compound & symmetry & case & measured & functional & remark & volume [A^3/atom] \\
\hline
Co7Ni5 & Pmm2 & - & - & EAM (force field) & - & 11 \\
Cu1 Pd1 Sn2 Y1 & I$\bar{4}$m2 & - & - & r2SCAN meta-GGA & - & 21 \\
Cu2 O5 Pt1 Ru1 & P2/m & - & - & r2SCAN meta-GGA & - & 11 \\
B1 Ir4 Ni2 Ti2 & I4/mmm & - & - & BEEF-vdW & - & 13 \\
Au3 Cu1 & Pmmn & (001) biaxial strain, ε = +0.8% & unstrained Au3 Cu1 (Pm-3m): volume = 15.76 Å³/atom (diffraction) & SevenNet-l3i5 (machine-learned potential) & - & 17 \\
P2 Se3 & P$\bar{3}$m1 & - & - & MACE-MPA-0+D3(BJ) (machine-learned potential) & - & 21 \\
ordered Cd$_{0.75}$Hg$_{0.25}$Se & Amm2 & - & - & Stillinger-Weber (force field) & - & 28 \\
Ba2 F6 Mg1 & P$\bar{3}$m1 & - & - & r2SCAN+D4 & - & 14 \\
Mn4NiGa5 & P4/mmm & - & - & PET-OMat-S (machine-learned potential) & - & 13 \\
Cu1 I6 O1 Ru2 & C2/m & - & - & r2SCAN+rVV10 & - & 31 \\
Ga2ZrBr6 & P21/c & - & - & r2SCAN+rVV10 & - & 30 \\
Mn1 N2 Ti1 & I$\bar{4}$2d & - & - & r2SCAN meta-GGA & - & 12 \\
Fe1 Mn2 Pd2 Pt1 & P4mm & - & - & DFT (PBEsol) & not the ground state & 14 \\
NbAuAl2 & P4/mmm & - & - & revTPSS & - & 16 \\
Cl6 In1 Li1 Mn1 & P4$_{2}$nm & - & - & r2SCAN+U & - & 23 \\
Ba1 Cd1 F6 Ni1 & P$\bar{3}$1c & - & - & r2SCAN+U & - & 17 \\
Fe1 P2 Ru1 & P2$_{1}$/m & (001) biaxial strain, ε = +0.5% & - & DFT (PBEsol) & - & 12 \\
Ca3CoRhO6 & P-1 & - & - & r2SCAN+U & - & 12 \\
Se5 Ti1 & Cmcm & - & - & r2SCAN+D4 & - & 25 \\
Al1 Pd3 & Immm & - & - & r2SCAN-L & - & 15 \\
K1 Pa1 Pd2 Sb2 & P$\bar{3}$m1 & - & - & r2SCAN+rVV10 & - & 26 \\
S2 Se1 Zn3 & I$\bar{4}$m2 & - & - & DFT (PBEsol) & - & 20 \\
La2NiVO6 & R-3 & - & - & DFT (PBEsol) & not the ground state & 12 \\
schreibersite (Fe$_{3}$P) & - & - & - & DFT (PBEsol) & - & 11 \\
Au4 Sc1 Zn1 & Cmmm & - & - & TM & - & 17 \\
Ge2 In3 Nb1 O14 Sr3 & P321 & - & - & r2SCAN meta-GGA & - & 15 \\
TlSe-type In$_{0.5}$Ga$_{0.5}$Te & - & (110) biaxial strain, ε = +1% & - & DFT (PBEsol) & - & 29 \\
TiS2 & P42/mnm & at 6 GPa & TiS2 (C2/m) at ambient pressure: volume = 39.12 Å³/atom (diffraction) & HSE06 hybrid DFT & - & 18 \\
K1 Nb1 O2 & P6$_{3}$/mmc & - & - & r2SCANh & - & 13 \\
CaCuSiGe2 & I4mm & - & - & r2SCAN meta-GGA & - & 18 \\
InGaSTe & Ima2 & at 1.5 GPa & - & r2SCAN meta-GGA & - & 26 \\
Cs2SrSnO4 & I-4 & - & - & r2SCAN meta-GGA & - & 24 \\